Computed values

DFT (r2SCAN) gives CsNiSb [Pnma] a density of 4.91 g/cm³, an energy above the convex hull of competing phases of 93 meV/atom, a crystal binding energy relative to isolated atoms of 2.94 eV per atom and a density of states at the Fermi energy of 0.38 per eV per atom.
DFT-PBE gives Mg$_2$In$_4$GaSn [P4/mmm] a density of 5.89 g/cm³, an energy above the convex hull of competing phases of 40 meV/atom, a crystal binding energy relative to isolated atoms of 2.29 eV per atom and a density of states at the Fermi energy of 0.43 per eV per atom.
DFT-PBEsol gives calcium bromide chloride (CaBrCl) [P2/m] ((001) in-plane biaxial strain of +1.2%) a static dielectric constant ε$_0$ of 8.
DFT (r2SCAN) predicts that PbInBr$_3$ [R$\bar{3}$] has an electron effective mass for density of states calculations of 3.976 m_0, a m*$_e$ along the lightest axis of 0.858 m_0, a largest principal value of the conduction-band effective mass tensor of 1.448 m_0, an energy separation to the next conduction band at the CBM of 0.44 eV, a DOS effective mass m$_d$* for holes of 1.374 m_0 and an effective hole mass m$_h$* along the direction of smallest mass of 0.811 m_0.
DFT (r2SCAN) predicts that ZnBe4O5 [P21] has a density of 3.93 g/cm³, an energy above the convex hull of competing phases of 36 meV/atom and a crystal binding energy relative to isolated atoms of 5.76 eV per atom.
DFT (r2SCAN) gives BaOsB [P4/nmm] a mean atomic volume of 27 Å³/atom.
PBEsol+DMFT at 600 K with a fixed double counting, paramagnetic gives RbCo$_5$In$_6$ [P6/mmm] (double counting: fixed, kelvin: 600) a gap in the paramagnetic DMFT spectral function of 0.0 eV, a DMFT mass enhancement of 2.7, a γ$_{DMFT}$ per f.u. of 88.1 mJ/(mol K²), a DMFT long-time local moment along one axis in the paramagnetic state, maximum over sites of 1.2 μB and a largest DMFT instantaneous on-site magnetic moment (z component) of 1.74 μB.
PBE+D3(BJ) predicts that ZrMoS$_4$ [P$\bar{6}$m2] (+1.5% uniaxial deformation along [11$\bar{2}$0]) has a mean atomic volume of 19 Å³/atom.
DFT (r2SCAN) gives BaPdSb [P6$_3$/mmc] a density of 6.70 g/cm³, an energy above the convex hull of competing phases of -33 meV/atom, a crystal binding energy relative to isolated atoms of 3.93 eV per atom and a density of states at the Fermi energy of 0.69 per eV per atom.
hybrid DFT (HSE06) predicts that delafossite silver indium oxide has a theoretical band gap of 1.6 eV. Experiment gives it a band gap of 1.9 eV (α, delafossite).
PET-OMAD-S (machine-learned potential) gives CsCl-type YTl a mean atomic volume of 26 Å³/atom. In experiments on it, the volume is 26.39 Å³/atom (diffraction).
revPBE predicts that TaHfC$_2$ [P4/mmm] (same cell size and shape as TaNbC$_2$) has a mean density of states in a window of roughly ±0.2 eV centred on E$_F$ of 0.256 states/eV per atom and a Fermi velocity averaged over the Fermi surface of 8.107 10⁵ m/s.